Computed values

r²SCAN predicts that johachidolite (CaAlB3O7) (remark: without LO-TO splitting) has a highest phonon wavenumber at q = 0 (without LO–TO splitting) of 1242 cm-1. GGA-PBEsol predicts that K2TlBr3 (Immm) (remark: without LO-TO splitting) has a highest phonon wavenumber at q = 0 (without LO–TO splitting) of 121 cm-1. BLYP predicts that KSnH (#40) (remark: without LO-TO splitting) has a highest phonon wavenumber at q = 0 (without LO–TO splitting) of 1362 cm-1. PET-OMat-S (machine-learned potential) predicts that B2 AgSc (Pm-3m) (+0.5% biaxial strain in the (001) plane) (remark: without LO-TO splitting) has a highest phonon wavenumber at q = 0 (without LO–TO splitting) of 158 cm-1. HSE06+D3 predicts that SO2 (#41) (remark: without LO-TO splitting) has a highest phonon wavenumber at q = 0 (without LO–TO splitting) of 1353 cm-1. In the lab, it shows a highest zone-centre phonon of 1322 cm⁻¹ (infrared absorption). r²SCAN gives Rb2SiF6 (#225) (remark: without LO-TO splitting) a highest phonon wavenumber at q = 0 (without LO–TO splitting) of 726 cm-1. Experiment gives it a highest zone-centre phonon of 732 cm⁻¹ (powder, infrared absorption in Nujol mull). PET-OMat-S+D3(BJ) (machine-learned potential) predicts that YTeBr (#129) (remark: without LO-TO splitting) has a highest phonon wavenumber at q = 0 (without LO–TO splitting) of 198 cm-1. GGA-PBEsol predicts that NbVO5 (#31) (remark: without LO-TO splitting) has a highest phonon wavenumber at q = 0 (without LO–TO splitting) of 969 cm-1.